First-principles data

According to HSE06 with spin–orbit coupling, free carriers (electrons) in half-Heusler YPdBi in #216 has a thermoelectric power (TEP) at 900 K with doping of 1e+18 per cubic centimetre of -20 μV K⁻¹, a thermoelectric power (TEP) at 900 K with doping of 1e+19 per cubic centimetre of -43 μV K⁻¹, a thermoelectric power (TEP) at 900 K with doping of 1e+20 per cubic centimetre of -192 μV K⁻¹ and a thermoelectric power (TEP) at 900 K with doping of 1e+21 per cubic centimetre of -126 μV K⁻¹. According to HSE06 hybrid DFT, interstitial N in anatase TiO2 in I41/amd has a transition level ε(+5/+3) measured from the VBM of 1.58 eV, a transition level ε(+5/+3) measured down from the CBM of 2.09 eV, a transition level ε(+3/+2) measured from the VBM of 2.38 eV and a transition level ε(+3/+2) measured down from the CBM of 1.29 eV. According to r2SCAN meta-GGA, La12SnGe5 in Immm has a net spin moment of 0.0 μB/atom. According to r2SCAN+U, Ce2SF4 in R-3m has a net spin moment of 0.3 μB/atom. At the r2SCAN with spin–orbit coupling level, Ba5Bi2OSe in P4/mmm (remark: The undoped crystal's own electrons and holes change the coefficient by 10 μV/K or more up to 10¹⁸ per cm³ at 600 K and up to 10¹⁹ at 900 K, and the second set's often at heavier doping and lower temperature too. Those values hang on the gap, and on giving electrons and holes the same relaxation time. r2SCAN usually makes a gap too narrow. HSE06 gives these bands a gap of 0.44 eV) shows an intrinsic a-axis conductivity per unit relaxation time (σ<sub>a</sub>/τ) at T = 300 K of 0.0057 ×10¹⁸ per Ω m s, an intrinsic a-axis conductivity per unit relaxation time (σ<sub>a</sub>/τ) at T = 600 K of 0.24 ×10¹⁸ per Ω m s, an intrinsic a-axis conductivity per unit relaxation time (σ<sub>a</sub>/τ) at T = 900 K of 1.0 ×10¹⁸ per Ω m s, an intrinsic σ/τ along c at 300 K of 0.00054 ×10¹⁸ per Ω m s, an intrinsic σ/τ along c at 600 K of 0.020 ×10¹⁸ per Ω m s and an intrinsic σ/τ along c at 900 K of 0.091 ×10¹⁸ per Ω m s. At the PET-OMat-S (machine-learned potential) level, Fe3Sn in Pm-3n shows a B<sub>0</sub> of 116 GPa. At the r2SCAN shifted to the HSE06 gap level, SnWO<sub>4</sub> in #13 shows a refractive index n along [010] at λ = 589 nm of 2.20, a principal refractive index at 589 nm (axis inclined 23° to c) of 2.29 and a real part of the refractive index at 589 nm with the electric field 17° off the a axis of 2.47. According to r2SCAN meta-GGA, Ti<sub>2</sub>MnPt in #225 has an average Bader charge of Ti of 1.35 e, an average Bader charge of Mn of -0.42 e and an average Bader charge of Pt of -2.28 e. At the HSE06 hybrid DFT level, ordered MgSe<sub>0.5</sub>Te<sub>0.5</sub> in #123 shows a calculated band gap of 1.4 eV. According to r2SCAN meta-GGA, Sr<sub>2</sub>Pt<sub>3</sub>ZnSn<sub>4</sub> in #115 has an orbital-resolved DOS at E<sub>F</sub> for Sr 4d (eV⁻¹ per Sr atom) of 0.40, an orbital-resolved DOS at E<sub>F</sub> for Pt 5d (eV⁻¹ per Pt atom) of 0.25, an orbital-resolved DOS at E<sub>F</sub> for Zn 3d (eV⁻¹ per Zn atom) of 0.012, an orbital-resolved DOS at E<sub>F</sub> for Sn 5s (eV⁻¹ per Sn atom) of 0.041 and an orbital-resolved DOS at E<sub>F</sub> for Sn 5p (eV⁻¹ per Sn atom) of 0.45. At the r2SCAN meta-GGA level, BaCa4Co2N4 in P4/ncc shows an electric field gradient (EFG) V<sub>zz</sub> at nitrogen nuclei of 2.09 ×10²¹ V/m², a N-site field-gradient asymmetry parameter of 0.80, a N NQCC (absolute value) of 1.03 MHz and a highest ν<sub>NQR</sub>(N) of 0.981 MHz. According to r2SCAN meta-GGA, ordered W<sub>0.5</sub>Mo<sub>0.5</sub>O<sub>3</sub> in #14 has an electron Fröhlich coupling constant α of 2.21, a large electron polaron binding energy of 156.0 meV, a Fröhlich polaron mass for electrons of 1.117 mₑ, an electronic dielectric constant used for the polaron calculation of 5.44 and an average energy of the polar LO modes of 71 meV. At the r2SCAN meta-GGA level, ordered Zr<sub>2.5</sub>Ti<sub>0.5</sub>N in #5 shows an E<sub>form</sub> of -1.0 eV atom⁻¹. According to r2SCAN with spin–orbit coupling, AgAuCl<sub>4</sub> in #15 (remark: The undoped crystal's own electrons and holes change the coefficient by 10 μV/K or more up to 10¹⁸ per cm³ at 600 K and up to 10¹⁹ at 900 K, and the second set's often at heavier doping and lower temperature too. Those values, of which some even have their sign reversed, hang on the gap, and on giving electrons and holes the same relaxation time. r2SCAN usually makes a gap too narrow. HSE06 gives these bands a gap of 1.83 eV) has a Seebeck coefficient α at 600 K without doping of -270 μV K⁻¹ and a Seebeck coefficient α at 900 K without doping of -206 μV K⁻¹. According to r2SCAN with HSE06 band edges, the O<sub>F</sub> defect in Pr<sub>5</sub>Si<sub>2</sub>O<sub>8</sub>(SeO<sub>3</sub>)<sub>3</sub>F in #2 (at the defect's most favorable μ limit) has a defect formation energy ΔH<sub>D</sub>,q (q = 0, E<sub>F</sub> = E<sub>V</sub>) of 1.20 eV and a defect formation energy ΔH<sub>D</sub>,q (q = -1, E<sub>F</sub> = E<sub>V</sub>) of 2.51 eV. At the r2SCAN meta-GGA level, thortveitite-type Cd<sub>2</sub>As<sub>2</sub>O<sub>7</sub> shows a volume of 14 Å³/atom. As measured, it has a volume of 13.55 Å³/atom (293 K, diffraction). According to r2SCAN meta-GGA, Ca<sub>2</sub>PtGe in #11 has a modulus of rigidity of 20.1 GPa, a Young's modulus of 53.5 GPa, a Poisson ratio of 0.33, a mass density of 5.83 g/cc, a bulk modulus under hydrostatic loading of 50.3 GPa and an A<sub>U</sub> of 0.80. At the r2SCAN+rVV10 level, the orthorhombic SnWO<sub>4</sub> (010)/hexagonal WSe<sub>2</sub> (0001) interface shows a work of interfacial separation of 0.202 J m-2, a minimum distance across the interface d<sub>min</sub> of 3.54 Å and an interface dipole of 0.0826 eV. According to r2SCAN meta-GGA, the V<sub>Ba</sub><sup>×</sup> defect in Ba<sub>3</sub>Al<sub>2</sub>Ge<sub>2</sub> in #71 (Wyckoff position 4j (0.5, 0, 0.18), Ba-rich limit) has an energy of formation of 2.0 eV. At the r2SCAN meta-GGA level, ordered Sc<sub>0.25</sub>In<sub>0.5</sub>Al<sub>0.25</sub>N in #38 (under an applied pressure of 5 GPa) shows a calculated min. direct gap of 1.816 eV. At the r2SCAN meta-GGA level, a (001)-oriented surface of ThOs<sub>2</sub>B<sub>2</sub> in #70 (outermost layer Os, subsurface ThB<sub>2</sub>) shows a Δz of surface Os (positive away from the slab center) of -0.25 Å. According to GAM, La<sub>2</sub>Y<sub>2</sub>Sn<sub>2</sub>O in #139 has a D(E) averaged from about 0.4 eV below to about 0.4 eV above E<sub>F</sub> of 1.012 states/eV per atom. According to r2SCAN meta-GGA, V<sub>2</sub>CrB<sub>2</sub> in #127 has a Curie point of 309 K and a spin wave (SW) bandwidth W<sub>SW</sub> of 386 meV. According to r2SCAN+U, a (10-14)-oriented surface of InCrF<sub>6</sub> in #148 (outermost layer F, subsurface F and InCrF<sub>2</sub>) has an occupied surface-state level above the bulk VBM of 0.67 eV, an onset of empty surface states below the bulk CB edge of 0.16 eV and an average surface stress (f<sub>xx</sub> + f<sub>yy</sub>)/2 (positive in tension) of 0.3 N/m. According to r2SCAN+rVV10, a (100)-oriented surface of Bi<sub>3</sub>ScS<sub>6</sub> in #11 has a specific surface energy of 0.3 J m-2. At the r2SCAN meta-GGA level, AlF<sub>3</sub> in #129 shows an aluminum 3p occupation number per atom of 0.5, an Al 3p-band center vs. VBM (occupied states) of -3.77 eV, a fluorine 2p occupation number per atom of 5.7 and a F 2p-band center vs. VBM (occupied states) of -2.19 eV. At the r2SCAN meta-GGA level, SrNiAs in #194 shows an As NQCC (absolute value) of 16.9 MHz and a highest ν<sub>NQR</sub>(As) of 8.44 MHz. According to r2SCAN+U, NaMn2FeO4 in Pmn21 has an E<sub>form</sub> of -1.9 eV atom⁻¹. According to r2SCAN+DMFT at 600 K with a fixed double counting, paramagnetic, HfTiFe<sub>3</sub>Ga in #160 (double counting: fixed, bands: r2scan, kelvin: 600) has a PM-state E<sub>gap</sub> (DMFT) of 0.0 eV. According to r2SCAN+rVV10, AuSbTe2 in R-3m has a real part of the dielectric function at 633 nm of -41 and an optical dielectric constant (imaginary part, 633 nm) of 38. At the r2SCAN+rVV10 level, amorphous Zn<sub>0.53</sub>Sn<sub>0.39</sub>Ga<sub>0.08</sub>O<sub>1.43</sub> (remark: a learned potential made the glass) shows a ρ of 6.12 g/cc. At the HSE06 hybrid DFT level, ordered Hf<sub>0.5</sub>Ti<sub>0.5</sub>O<sub>2</sub> in #88 shows a calculated band gap of 5.0 eV. Measurements on Hf0.5Ti0.5O2 (orthorhombic, Pbcn) find an optical gap of 3.42 eV (nanostructure, nanocrystalline sputtered film, allowed indirect transition, optical transmission).